DFT results

Task: estimate the r2SCAN meta-GGA result for YScSi2 [Amm2].
Answer: mean atomic volume 20.0 Å³ per atom

Task: estimate the r2SCAN+D3(BJ) result for AgTe2O5 [C2/c] ((001)-plane biaxial strain: -1.6%).
Answer: mean atomic volume 14.7 Å³ per atom

Task: estimate the r2SCAN meta-GGA result for Ca2ZnSi2 [C2/m].
Answer: mean atomic volume 22.2 Å³ per atom

Q: What does r2SCAN+U give for LaCrUO6 [P-31c]?
A: The mean atomic volume is 14.4 Å³ per atom.

Q: What does PET-OMAD-S (machine-learned potential) give for ordered Hf0.5Zr0.5Ge [Pm]?
A: The mean atomic volume is 18.1 Å³ per atom.

Q: What does rSCAN give for ScZr2MgN [P4/mmm] ((001)-plane biaxial strain: +1.6%)?
A: The mean atomic volume is 18.7 Å³ per atom.

Q: What does PET-OMAD-S (machine-learned potential) give for Cu3AgIn5 [I-4m2]?
A: The mean atomic volume is 19.8 Å³ per atom.

Task: estimate the HSE06+D3 result for iodine pentafluoride (IF5) [Cmc21] (at a pressure of 4 GPa).
Answer: mean atomic volume 13.9 Å³ per atom
Experimentally, IF5 (C2/c) at ambient pressure has a volume of 15.91 Å³/atom (diffraction).

Q: What does r2SCAN meta-GGA give for Pt2Ag3Au3 [Pmmm]?
A: The mean atomic volume is 16.8 Å³ per atom.

Task: estimate the r2SCAN meta-GGA result for YFe2Ga2B [P4/mmm].
Answer: mean atomic volume 14.6 Å³ per atom

Task: estimate the r2SCAN+rVV10 result for sodium tetrafluoroantimonate (NaSbF4) [P21/c].
Answer: mean atomic volume 14.7 Å³ per atom
Experiment gives NaSbF4 (P21/c) a volume of 15.89 Å³/atom (diffraction).

Task: estimate the r2SCAN+rVV10 result for CsCuThTe3 [Cmcm].
Answer: mean atomic volume 36.1 Å³ per atom

Task: estimate the GGA-PBEsol result for ordered BaS0.25Se0.75 [Pmmm].
Answer: mean atomic volume 34.3 Å³ per atom

Q: What does r2SCAN meta-GGA give for Zr4Si4Te2SeS [I4mm]?
A: The mean atomic volume is 20.5 Å³ per atom.

Q: What does r2SCAN meta-GGA give for TmCo4B4 [P42/nmc]?
A: The mean atomic volume is 9.4 Å³ per atom.

Task: estimate the r2SCAN meta-GGA result for VSe [Cmcm].
Answer: mean atomic volume 18.5 Å³ per atom
In experiments on VSe (P63/mmc), the volume is 16.59 Å³/atom (diffraction).

Q: What does r2SCAN meta-GGA give for Au2CuAl [Cm]?
A: The mean atomic volume is 15.2 Å³ per atom.

Q: What does r2SCAN meta-GGA give for Y2MnRu5B2 [P4/mbm]?
A: The mean atomic volume is 14.0 Å³ per atom.

Task: estimate the DFT-LDA result for Ba2HfS2Te2 [I4/mmm].
Answer: mean atomic volume 29.1 Å³ per atom

Task: estimate the PET-MAD-S 1.6 (machine-learned potential) result for MoPAs [Cmc21].
Answer: mean atomic volume 16.0 Å³ per atom

Q: What does r2SCAN meta-GGA give for orthorhombic distrontium germanide?
A: The mean atomic volume is 33.6 Å³ per atom.
Experiment gives it a volume of 33.67 Å³/atom (diffraction).

Q: What does r2SCAN meta-GGA give for KBa3AgHgSb2 [Pmm2]?
A: The mean atomic volume is 36.2 Å³ per atom.

Q: What does MACE-MPA-0+D3(BJ) (machine-learned potential) give for SrTeSO6 [R3]?
A: The mean atomic volume is 20.8 Å³ per atom.

Task: estimate the PET-OMat (a learned potential that was trained on PBE), at its own relaxed structure and not DFT's result for δ-hafnium nitride.
Answer: mean atomic volume 11.7 Å³ per atom
Experiment gives it a volume of 11.53 Å³/atom (diffraction).